{"formula": "MnFe3Co", "sg": "I4mm", "xc": "SevenNet-l3i5 (machine-learned potential)", "remark": "doubtful: it relaxed to a cell whose proportions differ from the given one's by over 8%", "lowest optical-branch frequency at the BZ center (negative for an imaginary mode) [cm⁻¹]": 138.1}
{"formula": "SmMnSi", "sg": "P4/nmm", "case": "(001) surface, ending in Sm over Si", "xc": "DFT (r2SCAN)", "Δz of surface Sm (positive away from the slab center) [Å]": -0.18}
{"formula": "Ta2FeB2", "sg": "Immm", "xc": "r²SCAN with spin–orbit coupling", "Fe orbital magnetic moment (spin quantization axis along b) [μB]": 0.107, "μ_orb of Fe (spins ∥ a) [μB]": 0.123}
{"formula": "Ba2SrGa2As4", "sg": "C2/m", "xc": "r²SCAN+rVV10", "barium phonon band centre [cm⁻¹]": 78, "strontium phonon band centre [cm⁻¹]": 123, "gallium phonon band centre [cm⁻¹]": 148, "arsenic phonon band centre [cm⁻¹]": 139}
{"formula": "Bi2SiO5", "sg": "Cmc21", "case": "Al on Si's site, in the growth that favours it most", "xc": "r²SCAN with HSE06 band edges", "remark": "further charges may be stable", "formation energy (charge +1, Fermi level at VBM) [eV]": 1.50, "formation energy (charge 0, Fermi level at VBM) [eV]": 1.13, "formation energy (charge -1, Fermi level at VBM) [eV]": 1.76}
{"formula": "Mn3Ni", "sg": "I4/mmm", "case": "(100) slab, 7.0 Å slab", "xc": "DFT (r2SCAN)", "magnetization M [μB per atom]": 2.83}
{"formula": "I4/m Zr5Te4(110) on Pm-3m SrHg(110)", "xc": "r²SCAN+rVV10", "interfacial work of separation [J/m2]": 1.04, "shortest nearest-neighbour distance across the interface [Å]": 2.97, "contact potential V_c [eV]": 0.66}
{"formula": "cyanuric chloride", "sg": "C2/c", "xc": "r²SCAN+rVV10", "volume per atom [Å^3/atom]": 16.6, "measured": "C3N3Cl3 (Pmmn): volume 21.63 Å³/atom (diffraction)"}
{"formula": "Sr2Pd6InSb", "sg": "C2/m", "xc": "DFT (r2SCAN)", "4d-projected electron count per Pd site in the occupied bands": 9.5, "occupied Pd 4d band center relative to the Fermi level [eV]": -2.69, "5s-projected electron count per In site in the occupied bands": 1.3, "occupied In 5s band center relative to the Fermi level [eV]": -6.00, "5p-projected electron count per In site in the occupied bands": 2.3, "occupied In 5p band center relative to the Fermi level [eV]": -2.43}
{"formula": "strontium peroxide", "sg": "Pnma", "case": "(201) slab, O termination above Sr", "xc": "DFT (r2SCAN)", "direction-averaged surface stress (tensile positive) [N/m]": 1.3}
{"formula": "TlVF8", "sg": "Amm2", "xc": "hybrid DFT (HSE06)", "volume per atom [Å^3/atom]": 13.6}
{"formula": "Cu2MgIn2S5", "sg": "Cm", "case": "hole transport", "xc": "r²SCAN with spin–orbit coupling", "remark": "The undoped crystal's own electrons and holes change the coefficient by 10 μV/K or more up to 10¹⁹ per cm³ at 600 K and up to 10¹⁹ at 900 K, and the second set's often at heavier doping and lower temperature too. Those values, of which some even have their sign reversed, hang on the gap, and on giving electrons and holes the same relaxation time. r2SCAN usually makes a gap too narrow", "thermopower at 300 K for a doping level of 1e+18 cm⁻³ [μV/K]": 548, "thermopower at 300 K for a doping level of 1e+19 cm⁻³ [μV/K]": 350, "thermopower at 300 K for a doping level of 1e+20 cm⁻³ [μV/K]": 156, "thermopower at 300 K for a doping level of 1e+21 cm⁻³ [μV/K]": 34}
{"formula": "Pb2(SeO4)F2", "sg": "C2/c", "case": "holes", "xc": "r²SCAN with spin–orbit coupling", "largest ratio of power factor to scattering time at 300 K [×10¹⁰ W/(m K² s)]": 8.9, "largest ratio of power factor to scattering time at 600 K [×10¹⁰ W/(m K² s)]": 17, "largest ratio of power factor to scattering time at 900 K [×10¹⁰ W/(m K² s)]": 23}
{"formula": "La3CdAlS7", "sg": "P63", "xc": "hybrid DFT (HSE06)", "calculated largest gap near E_F [eV]": 3.356, "calculated energy of the lowest unoccupied state relative to the highest occupied state [eV]": 3.356}
{"formula": "YCo3B2", "sg": "P6/mmm", "case": "at p = 10 GPa", "xc": "DFT (PBEsol)", "lowest optical-branch frequency at the BZ center (negative for an imaginary mode) [cm⁻¹]": 173.6}
{"formula": "V2Pd", "sg": "P4/nmm", "case": "at p = 2 GPa", "xc": "optB86b-vdW", "calculated band gap [eV]": 0.00}
{"formula": "C10H8AgN2O10V4", "sg": "P-1", "xc": "r²SCAN+rVV10", "volume per atom [Å^3/atom]": 10.9}
{"formula": "VH2P3O10", "sg": "P21/c", "xc": "r²SCAN+U", "electron effective mass along [010] [m₀]": 19}
{"formula": "CsFe3W2O11", "sg": "P321", "xc": "r²SCAN+U", "G [GPa]": 15, "elastic modulus [GPa]": 39}
{"formula": "Cu2SnTaTe5", "sg": "P63mc", "xc": "r²SCAN+rVV10", "remark": "the magnetic order is undecided", "largest atomic magnetic moment [μB]": 0.33, "saturation magnetization [T]": 0.00, "abs(P(E_F)) [%]": 0.00}
{"formula": "CaMnIrSi2", "sg": "I-4m2", "xc": "DFT (r2SCAN)", "bulk elastic modulus [GPa]": 124}
{"formula": "Hf2MnRu", "sg": "P4/mmm", "xc": "DFT (r2SCAN)", "R at λ = 450 nm [%]": 47, "R at λ = 550 nm [%]": 46, "R at λ = 633 nm [%]": 48, "R at λ = 650 nm [%]": 48}
{"formula": "delafossite LuAgO2", "sg": "R-3m", "case": "at 300 K", "xc": "DFT (r2SCAN)", "median phonon mean free path for heat conduction [nm]": 45, "median heat-carrier speed [km/s]": 2.5, "median phonon lifetime (heat-carrying modes) [ps]": 16}
{"formula": "Bi14MoO24", "sg": "I4/m", "xc": "DFT (r2SCAN)", "6s-projected electron count per Bi site in the occupied bands": 1.7, "occupied Bi 6s band centre relative to the VBM [eV]": -7.99, "6p-projected electron count per Bi site in the occupied bands": 1.4, "occupied Bi 6p band centre relative to the VBM [eV]": -3.30, "4d-projected electron count per Mo site in the occupied bands": 3.7, "occupied Mo 4d band centre relative to the VBM [eV]": -4.01}